Simulation summary

Crystal; Space group; Case; Theory; Remark; Result; expt.
NaBrO₃; #198; -; DFT-LDA; -; length of lattice vector a 6.492 angstrom; a = 6.707 Å (303 K, X-ray diffraction)
L12-ordered PtFe₃; -; substitutional vanadium impurity at the Pt site, 1 of 8 replaced; r2SCAN meta-GGA; doubtful; "length of lattice vector a 3.737 angstrom; average distance from the dopant site to its 12 nearest neighbors 2.635 angstrom; change in average atomic volume -0.557 %"; -
Ga₄PtIrSr₂; #38; biaxial ε_∥ = +0.75%, (001) plane; r2SCAN meta-GGA; -; "length of lattice vector a 7.439 angstrom; unit-cell parameter b 4.190 angstrom; c-axis lattice parameter 11.19 angstrom; density 8.010 g/cc; mean NN distance 2.693 angstrom; smallest first-neighbour distance of iridium 2.561 angstrom"; -
FeRu₂V₅; #139; [001] axis strained uniaxially by -2%; r2SCAN meta-GGA; -; "length of lattice vector a 4.179 angstrom; c-axis lattice parameter 11.59 angstrom; density 8.412 g/cc; mean NN distance 2.522 angstrom; smallest first-neighbour distance of vanadium 2.510 angstrom; d_max from V to its first coordination shell 3.014 angstrom"; -
Bi₂PdLa; -; (101) film, ≈8-Å-thick layer, indices in the ordered crystal's lattice basis; GGA-PBEsol; -; "length of lattice vector a 4.651 angstrom; unit-cell parameter b 10.80 angstrom; mean NN distance 2.889 angstrom; z_max − z_min of the atomic positions 7.966 angstrom"; -
CuIr; #221; -; r2SCAN meta-GGA; -; "length of lattice vector a 2.953 angstrom; density 16.49 g/cc; mean NN distance 2.558 angstrom"; -
Zr8C3N4O; R-3m; Si substituting for C, 1 in 6; r2SCAN meta-GGA; -; "length of lattice vector a 6.625 angstrom; c-axis lattice parameter 16.21 angstrom; average distance from the dopant site to its 6 nearest neighbors 2.469 angstrom; change in average atomic volume 3.166 %"; -
B1 NaH; -; -; AM05; -; length of lattice vector a 4.842 angstrom; a = 4.88 Å (rock salt, X-ray diffraction)
Pt₃Rh₂; #139; -; r2SCAN meta-GGA; -; "length of lattice vector a 2.748 angstrom; c-axis lattice parameter 19.41 angstrom"; -
ZrTa3C4; Pmmm; -; r2SCAN meta-GGA; -; "length of lattice vector a 3.188 angstrom; unit-cell parameter b 4.522 angstrom; c-axis lattice parameter 6.393 angstrom"; -
PtMn₃N; #115; -; GGA-PBEsol; -; "length of lattice vector a 3.851 angstrom; c-axis lattice parameter 3.813 angstrom; density 10.98 g/cc; mean NN distance 2.061 angstrom"; -
ordered Pt₂AgSe₁.₅S₁.₅; #156; -; r2SCAN meta-GGA; -; "length of lattice vector a 7.252 angstrom; c-axis lattice parameter 5.203 angstrom; density 9.313 g/cc; mean NN distance 2.457 angstrom"; -
AgCs₂F₄; #64; -; LAK; -; "length of lattice vector a 14.363 angstrom; unit-cell parameter b 6.453 angstrom; c-axis lattice parameter 6.441 angstrom"; -
Eu2ZnGe2OS6; P-421m; -; HSE06 hybrid DFT; -; "length of lattice vector a 9.442 angstrom; c-axis lattice parameter 6.195 angstrom"; a = 9.397, c = 6.159 Å (powder XRD)
defect chalcopyrite Ga₂ZnSe₄; -; -; B3LYP; -; "length of lattice vector a 5.703 angstrom; c-axis lattice parameter 11.139 angstrom"; a = 5.496, c = 10.99 Å (thiogallate)
LaAgSb2; P4/nmm; -; revPBE; -; "length of lattice vector a 4.459 angstrom; c-axis lattice parameter 11.073 angstrom"; a = 4.394, c = 10.868 Å (tetragonal layered, single crystal, 240 K, single-crystal X-ray diffraction)
wurtzite-derived ZnSiN₂; -; substitutional Pd impurity at the Si site (Pd_Si), 1 of 8 replaced; HSE06 hybrid DFT; -; "length of lattice vector a 5.324 angstrom; unit-cell parameter b 6.274 angstrom; c-axis lattice parameter 5.071 angstrom; average distance from the dopant site to its 4 nearest neighbors 1.997 angstrom; change in average atomic volume 2.827 %"; -
AuI; #138; -; PBE+D3; -; "length of lattice vector a 4.266 angstrom; c-axis lattice parameter 13.799 angstrom"; a = 4.355, c = 13.709 Å (295 K, synchrotron powder XRD)
Sn₃TeSe₈; #166; -; r2SCAN+rVV10; -; "length of lattice vector a 7.704 angstrom; c-axis lattice parameter 18.90 angstrom; density 5.721 g/cc; mean NN distance 2.725 angstrom"; -
In₃Tm; #221; -; r2SCANh; -; length of lattice vector a 4.569 angstrom; a = 4.561 Å (diffraction)
AgCd2AlS4; I-42m; -; HSE06 hybrid DFT; -; "length of lattice vector a 5.828 angstrom; c-axis lattice parameter 11.03 angstrom; density 4.325 g/cc; mean NN distance 2.374 angstrom; minimum nearest-neighbour distance 2.262 angstrom"; -
LaBiS; P4/nmm; -2.4% biaxial strain in the (001) plane; r2SCAN meta-GGA; -; "length of lattice vector a 4.194 angstrom; c-axis lattice parameter 9.234 angstrom; density 7.768 g/cc; mean NN distance 2.927 angstrom; smallest first-neighbour distance of bismuth 2.966 angstrom; d_max from Bi to its first coordination shell 2.966 angstrom"; -
C54 TiSi₂; #70; -; PBE0; -; "length of lattice vector a 4.769 angstrom; unit-cell parameter b 8.212 angstrom; c-axis lattice parameter 8.464 angstrom"; a = 4.8, b = 8.268, c = 8.552 Å (diffraction, on the paper's own axes)
α-Gd; -; -; HSE06 hybrid DFT; -; "length of lattice vector a 3.674 angstrom; c-axis lattice parameter 5.945 angstrom"; a = 3.64, c = 5.78 Å (hexagonal)
ordered Ge₁.₅Si₀.₅C₃; #160; -; r2SCAN+rVV10; -; "length of lattice vector a 2.857 angstrom; c-axis lattice parameter 45.87 angstrom; density 4.886 g/cc; mean NN distance 1.759 angstrom"; -
Ag₂Nb₃; #139; -; r2SCAN meta-GGA; -; "length of lattice vector a 3.376 angstrom; c-axis lattice parameter 15.52 angstrom; density 9.285 g/cc; mean NN distance 2.810 angstrom; minimum nearest-neighbour distance 2.802 angstrom"; -
ordered In₀.₅Al₀.₅P₀.₇₅Sb₀.₂₅; #160; biaxial ε_∥ = +1%, (11-20) plane; HSE06 hybrid DFT; -; "length of lattice vector a 4.168 angstrom; c-axis lattice parameter 40.98 angstrom; density 4.058 g/cc; mean NN distance 2.474 angstrom; smallest first-neighbour distance of phosphorus 2.374 angstrom; d_max from P to its first coordination shell 2.566 angstrom"; -
HfZr2CrC4; P-1; C2/m order; r2SCAN meta-GGA; -; "length of lattice vector a 3.268 angstrom; unit-cell parameter b 5.568 angstrom; c-axis lattice parameter 5.572 angstrom; density 8.014 g/cc; mean NN distance 2.245 angstrom"; -
ordered Ga₀.₅Al₀.₅P; #166; -; GGA-PBEsol; -; "length of lattice vector a 3.837 angstrom; c-axis lattice parameter 38.70 angstrom; density 3.203 g/cc; mean NN distance 2.294 angstrom; smallest first-neighbour distance of aluminum 2.380 angstrom; d_max from Al to its first coordination shell 2.593 angstrom"; -
CuCa₂O₃; #71; -; r2SCAN+U; -; "length of lattice vector a 3.242 angstrom; unit-cell parameter b 3.776 angstrom; c-axis lattice parameter 12.183 angstrom"; a = 3.259, b = 3.779, c = 12.239 Å (diffraction, on the paper's own axes)
GeSSe; I212121; -; r2SCAN meta-GGA; -; "length of lattice vector a 5.719 angstrom; unit-cell parameter b 5.930 angstrom; c-axis lattice parameter 9.286 angstrom; density 3.873 g/cc; mean NN distance 2.280 angstrom"; GeSSe (β): density = 3.6 g/cm³ (after shock compression)
LaTeCl; #129; -; r2SCAN meta-GGA; -; "length of lattice vector a 4.558 angstrom; c-axis lattice parameter 8.310 angstrom; density 5.810 g/cc; mean NN distance 3.124 angstrom"; a = 4.517, c = 8.274 Å (X-ray diffraction)